Calculated properties

YbNiIn2 (Cmcm) was studied in DFT (r2SCAN), where its formation energy from the elements equals -0.47 eV per atom.
Within DFT (r2SCAN), Li2Ge (Cmcm) is found to have an average volume per atom of 15.2 Å³ per atom.
In the lab, InSb (F-43m) shows a volume of 33.98 Å³/atom (diffraction). Within r2SCAN+rVV10, β-Sn-type indium monoantimonide is found to have an average volume per atom of 27.1 Å³ per atom.
Within DFT-PBE, Sc2BeGe2 (Immm) is found to have a formation energy from the elements of -0.55 eV per atom.